- NiAsSe (space group No. 198): DFT (PBE) volume 16.9 Å³/atom; vs expt.: volume 16.66 Å³/atom (diffraction)
- c-boron phosphide, under uniaxial strain of -1% in the [111] direction: HSE06@PBE theoretical smallest direct gap 4.204 eV; vs expt.: BP (F-43m): smallest direct gap 4.25 eV (film, photo- and electroreflectance)
- InAlN2 (space group P3m1), -0.8% biaxial strain in the (0001) plane: DFT (PBEsol) strain normal to the (0001) plane 0.456 %
- normal spinel magnesium gallate: DFT (PBEsol) (remark: doubtful) hole mass (harmonic mean over directions) 1.399 m_e
- HfLu2CaO6 (space group No. 7), spin-restricted: r2SCAN meta-GGA volume 12.9 Å³/atom
- K4CdSb2 (space group R-3m): DFT (PBEsol) (remark: doubtful) hole mass (harmonic mean over directions) 1.478 m_e
- fcc aluminum, +0.8% biaxial strain parallel to (111): DFT (PBEsol) phonon-limited resistivity at 300 K 2.4 μΩ cm; vs expt.: unstrained Al (Fm-3m): resistivity 2.82 μΩ cm (300 K)
- SrThO3 (strontium thorate) (space group No. 62): r2SCAN meta-GGA density 7.19 g/cm³, energy above competing phases 76 meV/atom, cohesive energy 6.88 eV/atom; vs expt.: density 7.07 g/cm³ (orthorhombic perovskite, theoretical density)
- Al2Pd2Sr (space group No. 129): r2SCAN, from the optical spectrum plasma energy of the free electrons 5.02 eV
- UCu2O2Cl4 (space group No. 87): an independent-particle absorption spectrum (r2SCAN+D4, shifted to HSE06's gap) (remark: by direct transitions alone, 0.03 eV above the indirect gap) photon energy at which absorption reaches 1 per μm 2.48 eV
- WOCl2 (tungsten oxydichloride) (space group No. 12): r2SCAN+rVV10 width of the clear window above the lowest plasmon 1.04 eV, width of the hyperbolic range of photon energy 1.26 eV, chroma C* 26, lightness L* 67, redness a* -7, yellowness b* 25
- Be2BaP2 (space group No. 164): HSE06 hybrid DFT theoretical least direct gap 1.08 eV